DFT results

monoclinic Co₂FeF₆ [C2/m] by r²SCAN+U => Co atomic magnetic moment μ(Co) 2.63 Bohr magnetons, Fe atomic magnetic moment μ(Fe) -3.48 Bohr magnetons
P21 HfZrO4(10-2) [ferroelectric hafnia (210)] on Cmc21 Bi2SiO5(100) by r²SCAN+rVV10 => shortest interfacial contact distance 2.11 Å
trigonal BeTe (beryllium telluride) [P3̄m1] by HSE06+BSE => 589 nm refractive index with excitonic contributions included 2.881; vs experiment: BeTe (F-43m): refractive index 2.65 (at 589 nm)
cubic SrIn₂O₄ (strontium indium oxide) [Fd3̄m] by r2SCAN meta-GGA => energy above hull (E_hull) 60 meV/atom, cohesive energy 4.75 eV/atom, density 5.96 g/cc
tetragonal C₃H₉In [P4₂/n], at 4.5 GPa by rVV10 => V/N 8.0 A^3/atom; vs experiment: C3H9In (P42/n) at ambient pressure: volume 10.27 Å³/atom (100 K, diffraction)
orthorhombic Ca₅LaIn₆ [Cmmm] by r2SCAN meta-GGA => Ca 3d projected DOS at the Fermi level (states/eV per Ca atom) 0.31, La 5d projected DOS at the Fermi level (states/eV per La atom) 0.81, La 4f projected DOS at the Fermi level (states/eV per La atom) 0.11, In 5s projected DOS at the Fermi level (states/eV per In atom) 0.047, In 5p projected DOS at the Fermi level (states/eV per In atom) 0.45
triclinic C₂₆H₂₄Cd₂N₆O₁₄ [P1̄] by r²SCAN+rVV10 => energy above hull (E_hull) 271 meV/atom, cohesive energy 4.93 eV/atom, density 1.92 g/cc
tetragonal Cd₂SnSiP₄ [I4̄] by PET-OMAD-S (machine-learned potential) => ΔE_f -0.14 eV/atom
triclinic MgMn₄Ta₄Nb₄O₂₄ [P1] by r²SCAN+U => energy above hull (E_hull) 58 meV/atom, density 6.52 g/cc, formation enthalpy with spin-orbit coupling -2.852 eV/atom
Mg2InVO6 [R3] by r2SCAN meta-GGA => largest squared electromechanical coupling factor for thickness-shear vibration 25.9 %, largest thin-film piezoelectric coefficient e_31,f 1.95 C/m2, maximum energy harvesting figure of merit 19.6 GPa
AgMg(110) on Sr2TiO4(001) (K2NiF4 structure) by r²SCAN+rVV10 => vertical distance across the interface 2.61 Å
VNi9Ge2 [P4/mmm] by r2SCAN meta-GGA => Im ε_inter at ħω = 0.5 eV 44, Im ε_inter at ħω = 0.75 eV 68, Im ε_inter at ħω = 1 eV 60, Im ε_inter at ħω = 1.25 eV 70, Im ε_inter at ħω = 1.5 eV 56, Im ε_inter at ħω = 2 eV 30
monoclinic SrBiBS₄ [C2/m], biaxial ε_∥ = -1.2%, (100) plane by optB86b-vdW => calculated electronic band gap 1.73 eV
monoclinic Ba₃Cu₄Si₄ [C2/m] by r2SCAN meta-GGA => K_0 42 GPa
orthorhombic La₂FeSn₄ [Amm2] by r2SCAN meta-GGA => Sn 5s electron count per atom (filled states) 1.4, band center ε_5s − E_F of occupied Sn states -7.37 eV, Sn 5p electron count per atom (filled states) 2.7, band center ε_5p − E_F of occupied Sn states -2.39 eV
Ba2CoPtO6 [P-3m1] by r²SCAN+U => density 7.31 g/cc
rhombohedral BaCaPdGa [R3m] by r²SCAN+rVV10 => K_0 23 GPa
2H-YCuO₂, biaxial ε_∥ = -3%, (0001) plane by r2SCAN meta-GGA (remark: doubtful) => harmonic average of the effective mass of holes over crystal directions 4.887 m0
monoclinic CdZn₂HgSe₃Te [Cm] by Stillinger-Weber (force field) => G_Hill 26.26 GPa, Young's modulus (Voigt–Reuss–Hill average) 68.76 GPa, largest normal-mode wavenumber at the simulation cell's Brillouin-zone center 307.5 cm⁻¹, enthalpy of mixing ΔH_mix from the Cm end members CdZn₃Se₃Te and CdHg₃Se₃Te -1.568 meV/atom, Voigt-Reuss-Hill Poisson ratio ν_VRH 0.309, polycrystalline longitudinal elastic wave velocity v_l 3.889 km s⁻¹
trigonal Nb₃VN₄(112̄0) surface [P3m1], thickness t = 4.7 Å by HSE06 hybrid DFT => calculated E_g (direct) 0.465 eV
monoclinic SrMg₁₁Pt [C2/m] by r2SCAN meta-GGA => small-sphere absorption in water over the 400–700 nm range 15 μm²/μm³, small-sphere absorption in water over the 700–1350 nm range 2.8 μm²/μm³
triclinic RbMn(SeO₄)₂ [P1̄] by r²SCAN shifted to the HSE06 gap => refractive index extrapolated to infinite wavelength 1.75, electronic part of the relative permittivity (ε_el) 3.06, 589 nm refractive index 1.79, optical birefringence (λ → ∞) 0.075, Δn at 589 nm 0.103, ν_d 19
orthorhombic Zr₄AlC₂ [Cmcm] by r2SCAN meta-GGA => v_F,rms 0.41 ×10⁶ m/s, ħω_ln 26 meV, λ-weighted rms phonon frequency √⟨ω²⟩ 35 meV, EPC constant λ × second moment of the phonon energy ⟨ω²⟩ 440 meV², λ-weighted median phonon energy 23 meV, ħω_max 69 meV
V2O5 [Cmcm], electrons by HSE06 with spin–orbit coupling => thermopower at 600 K for a doping level of 1e+18 cm⁻³ -767 μV K⁻¹, thermopower at 600 K for a doping level of 1e+19 cm⁻³ -568 μV K⁻¹, thermopower at 600 K for a doping level of 1e+20 cm⁻³ -370 μV K⁻¹, thermopower at 600 K for a doping level of 1e+21 cm⁻³ -176 μV K⁻¹
Cu₅₈Zr₄₂ metallic glass (at.%) by r2SCAN meta-GGA (remark: a learned potential made the glass) => density 7.58 g/cc
CrHfSe4 [P2/m] by r²SCAN+rVV10 => ΔE_f -1.06 eV/atom
P-3m1 PdTe2(0001) on Fm-3m HfO2(111) by r²SCAN+rVV10 => shortest interfacial contact distance 3.13 Å, interface dipole 0.0715 eV
tetragonal LaCrCoSi₂(103) surface [P4/nmm] by r2SCAN meta-GGA => work function Φ 3.67 eV
tetragonal Co₄NiAl₃ [P4mm] by WC (remark: doubtful: it includes the strain energy of another functional's geometry) => ΔE_f -0.27 eV/atom
cubic PdPtAgBi [F4̄3m] by r2SCAN meta-GGA => Bi 6s electron count per atom (filled states) 1.8, band center ε_6s − E_F of occupied Bi states -11.18 eV, Bi 6p electron count per atom (filled states) 3.2, band center ε_6p − E_F of occupied Bi states -4.30 eV
monoclinic Hg₂OF₂ [C2/m] by HSE06 hybrid DFT => calculated minimum direct energy gap 2.68 eV, calculated band gap in the presence of spin-orbit coupling 1.90 eV, density 9.19 g/cc, formation energy ΔE_cp relative to the most competing phases 2 meV/atom
hexagonal ZnTe (zinc telluride) [P6₃mc] by r²SCAN with spin–orbit coupling => intrinsic thermopower at 900 K with a scattering rate proportional to the density of states -887 μV K⁻¹